Task: estimate the r2SCAN meta-GGA result for AlB2-type scandium diboride (ScB2) (P6/mmm).
Answer: mean linear expansion coefficient α at 300 K 5.780 ×10⁻⁶ K⁻¹, thermodynamic Grüneisen parameter γth at 300 K 1.268, molar heat capacity at constant pressure and 300 K 48.99 J/(mol K) and 298.15 K entropy 33.45 J/(mol K)
Experimentally, it has a linear thermal expansion coefficient of 7.1 10⁻⁶/K (293 to 873 K, average over directions).

Task: estimate the DFT (PBEsol) result for Mg4Te3Se (P-43m).
Answer: mean linear expansion coefficient α at 300 K 4.345 ×10⁻⁶ K⁻¹, thermodynamic Grüneisen parameter γth at 300 K 0.412, molar heat capacity at constant pressure and 300 K 187.28 J/(mol K) and 298.15 K entropy 299.60 J/(mol K)

Q: What does PET-OMAD-S (machine-learned potential) give for RuIr3Ga4 (Im-3m)?
A: The mean linear expansion coefficient α at 300 K is 10.51 ×10⁻⁶ K⁻¹, the thermodynamic Grüneisen parameter γth at 300 K is 2.380, the molar heat capacity at constant pressure and 300 K is 193.68 J/(mol K) and the 298.15 K entropy is 274.32 J/(mol K).

Task: estimate the PET-OMAD-S (machine-learned potential) result for Cu2AgVTe4 (P-42m).
Answer: mean linear expansion coefficient α at 300 K 9.536 ×10⁻⁶ K⁻¹, thermodynamic Grüneisen parameter γth at 300 K 0.491, molar heat capacity at constant pressure and 300 K 191.20 J/(mol K) and 298.15 K entropy 325.76 J/(mol K)

Q: What does r2SCAN meta-GGA give for zinc-blende SiGe (F-43m) (at 1.5 GPa)?
A: The mean linear expansion coefficient α at 300 K is 3.865 ×10⁻⁶ K⁻¹, the thermodynamic Grüneisen parameter γth at 300 K is 0.628, the molar heat capacity at constant pressure and 300 K is 42.62 J/(mol K) and the 298.15 K entropy is 48.66 J/(mol K).

Task: estimate the DFT (PBEsol) result for NiSc (Pm-3m).
Answer: mean linear expansion coefficient α at 300 K 12.22 ×10⁻⁶ K⁻¹, thermodynamic Grüneisen parameter γth at 300 K 1.667, molar heat capacity at constant pressure and 300 K 49.02 J/(mol K) and 298.15 K entropy 68.78 J/(mol K)

Task: estimate the PET-OMAD-S (machine-learned potential) result for O₃SSi₂ (C2).
Answer: mean linear expansion coefficient α at 300 K 9.069 ×10⁻⁶ K⁻¹, thermodynamic Grüneisen parameter γth at 300 K 0.415, molar heat capacity at constant pressure and 300 K 99.12 J/(mol K) and 298.15 K entropy 101.46 J/(mol K)

Task: estimate the DFT-LDA result for gamma-CuI (F-43m).
Answer: mean linear expansion coefficient α at 300 K 11.51 ×10⁻⁶ K⁻¹, thermodynamic Grüneisen parameter γth at 300 K 1.229, molar heat capacity at constant pressure and 300 K 49.00 J/(mol K) and 298.15 K entropy 86.10 J/(mol K)
In experiments on it, the linear thermal expansion coefficient is 19.2 10⁻⁶/K, the heat capacity is 54.1 J/(mol K) (298 K) and the standard entropy is 97 J/(mol K) (298 K).

Q: What does PET-OMAD-S (machine-learned potential) give for ruthenium monosilicide (RuSi) (R-3m)?
A: The mean linear expansion coefficient α at 300 K is 9.256 ×10⁻⁶ K⁻¹, the thermodynamic Grüneisen parameter γth at 300 K is 2.312, the molar heat capacity at constant pressure and 300 K is 45.28 J/(mol K) and the 298.15 K entropy is 49.96 J/(mol K).

Q: What does DFT (PBEsol) give for Se (C2)?
A: The mean linear expansion coefficient α at 300 K is 25.36 ×10⁻⁶ K⁻¹, the molar heat capacity at constant pressure and 300 K is 24.63 J/(mol K) and the 298.15 K entropy is 40.67 J/(mol K).
Measurements on Se (P3121) find a linear thermal expansion coefficient of 37.9 10⁻⁶/K. Measurements on Se (gray, P3121) find a heat capacity of 5.95 cal/(mol K). Measurements on Se (hexagonal, grey, P3121) find a standard entropy of 10.1 cal/(mol K) (298 K).

Task: estimate the PET-OMAD-S (machine-learned potential) result for indium antimonide-I (InSb).
Answer: mean linear expansion coefficient α at 300 K 0.214 ×10⁻⁶ K⁻¹, thermodynamic Grüneisen parameter γth at 300 K 0.026, molar heat capacity at constant pressure and 300 K 48.34 J/(mol K) and 298.15 K entropy 87.58 J/(mol K)
Experimentally, it has a linear thermal expansion coefficient of 5.04 10⁻⁶/K (300 K, handbook value), a Grüneisen parameter of 0.8, a heat capacity of 48 J/(mol K) (zincblende) and a standard entropy of 86.2 J/(mol K) (298.15 K).

Task: estimate the PET-OMAD-S (machine-learned potential) result for ZB gallium arsenide (GaAs).
Answer: mean linear expansion coefficient α at 300 K 6.289 ×10⁻⁶ K⁻¹, thermodynamic Grüneisen parameter γth at 300 K 0.703, molar heat capacity at constant pressure and 300 K 46.86 J/(mol K) and 298.15 K entropy 67.66 J/(mol K)
Measurements on GaAs (F-43m) find a linear thermal expansion coefficient of 5.9 10⁻⁶/K (cubic), a Grüneisen parameter of 0.72 (298 K), a heat capacity of 46.2 J/(mol K) (298.15 K, evaluated compilation) and a standard entropy of 15.34 cal/(mol K) (single crystal, 298 K).

Q: What does DFT (PBEsol) give for Ga₂S₂Te (I4₁md)?
A: The mean linear expansion coefficient α at 300 K is 9.396 ×10⁻⁶ K⁻¹, the thermodynamic Grüneisen parameter γth at 300 K is 0.517, the molar heat capacity at constant pressure and 300 K is 114.55 J/(mol K) and the 298.15 K entropy is 171.15 J/(mol K).

Task: estimate the r2SCAN meta-GGA result for O₈SnTi₃ (C222).
Answer: mean linear expansion coefficient α at 300 K 3.512 ×10⁻⁶ K⁻¹, thermodynamic Grüneisen parameter γth at 300 K 0.776, molar heat capacity at constant pressure and 300 K 221.3 J/(mol K) and 298.15 K entropy 202.8 J/(mol K)

Q: What does PET-OMAD-S (machine-learned potential) give for Fe₃SiTi₂ (P-3m1)?
A: The mean linear expansion coefficient α at 300 K is 8.011 ×10⁻⁶ K⁻¹, the thermodynamic Grüneisen parameter γth at 300 K is 1.645 and the molar heat capacity at constant pressure and 300 K is 132.06 J/(mol K).

Task: estimate the DFT (PBEsol) result for PdPt2Te6 (R-3).
Answer: mean linear expansion coefficient α at 300 K 10.48 ×10⁻⁶ K⁻¹, thermodynamic Grüneisen parameter γth at 300 K 1.176, molar heat capacity at constant pressure and 300 K 222.84 J/(mol K) and 298.15 K entropy 368.55 J/(mol K)

Task: estimate the PET-OMAD-S (machine-learned potential) result for scheelite zirconium germanate (ZrGeO4).
Answer: mean linear expansion coefficient α at 300 K 4.936 ×10⁻⁶ K⁻¹, thermodynamic Grüneisen parameter γth at 300 K 1.099, molar heat capacity at constant pressure and 300 K 109.50 J/(mol K) and 298.15 K entropy 97.20 J/(mol K)

Q: What does DFT-LDA give for B2 cesium iodide (CsI) (under 0.5 GPa pressure)?
A: The mean linear expansion coefficient α at 300 K is 32.73 ×10⁻⁶ K⁻¹, the thermodynamic Grüneisen parameter γth at 300 K is 1.948, the molar heat capacity at constant pressure and 300 K is 52.36 J/(mol K) and the 298.15 K entropy is 114.72 J/(mol K).
As measured, CsI (Pm-3m) at ambient pressure has a Grüneisen parameter of 2.01, a heat capacity of 52.8 J/(mol K) (298 K) and a standard entropy of 123.05 J/(mol K) (298.15 K). As measured, CsI (cubic, Pm-3m) at ambient pressure has a linear thermal expansion coefficient of 50 10⁻⁶/K (single crystal).

Q: What does r2SCAN meta-GGA give for AlGa₃N₄ (Cm)?
A: The mean linear expansion coefficient α at 300 K is 3.237 ×10⁻⁶ K⁻¹, the thermodynamic Grüneisen parameter γth at 300 K is 0.777, the molar heat capacity at constant pressure and 300 K is 135.36 J/(mol K) and the 298.15 K entropy is 115.84 J/(mol K).

Q: What does r2SCAN meta-GGA give for Mo₃V (Fm-3m)?
A: The mean linear expansion coefficient α at 300 K is 5.108 ×10⁻⁶ K⁻¹, the thermodynamic Grüneisen parameter γth at 300 K is 1.545, the molar heat capacity at constant pressure and 300 K is 93.16 J/(mol K) and the 298.15 K entropy is 105.80 J/(mol K).

Q: What does DFT (PBEsol) give for fcc copper (Cu)?
A: The mean linear expansion coefficient α at 300 K is 14.08 ×10⁻⁶ K⁻¹, the thermodynamic Grüneisen parameter γth at 300 K is 2.010, the molar heat capacity at constant pressure and 300 K is 24.25 J/(mol K) and the 298.15 K entropy is 31.43 J/(mol K).
When it is measured, the linear thermal expansion coefficient is 17 10⁻⁶/K (annealed), the Grüneisen parameter is 1.96 (fcc, 298 K, from expansion, compressibility and heat capacity), the heat capacity is 24.5 J/(mol K) (solid) and the standard entropy is 7.913 cal/(mol K) (298 K).

Task: estimate the PET-OMAD-S (machine-learned potential) result for BaCa₃Se₄ (Pm-3m).
Answer: mean linear expansion coefficient α at 300 K 13.63 ×10⁻⁶ K⁻¹, thermodynamic Grüneisen parameter γth at 300 K 1.379, molar heat capacity at constant pressure and 300 K 196.48 J/(mol K) and 298.15 K entropy 321.84 J/(mol K)

Q: What does PET-OMAD-S (machine-learned potential) give for BaCaSe2 (P4/mmm)?
A: The mean linear expansion coefficient α at 300 K is 16.92 ×10⁻⁶ K⁻¹, the thermodynamic Grüneisen parameter γth at 300 K is 1.745, the molar heat capacity at constant pressure and 300 K is 99.88 J/(mol K) and the 298.15 K entropy is 174.92 J/(mol K).

Task: estimate the r2SCAN meta-GGA result for OS₃Si₂ (C2).
Answer: mean linear expansion coefficient α at 300 K 8.473 ×10⁻⁶ K⁻¹, thermodynamic Grüneisen parameter γth at 300 K 0.505, molar heat capacity at constant pressure and 300 K 114.12 J/(mol K) and 298.15 K entropy 122.94 J/(mol K)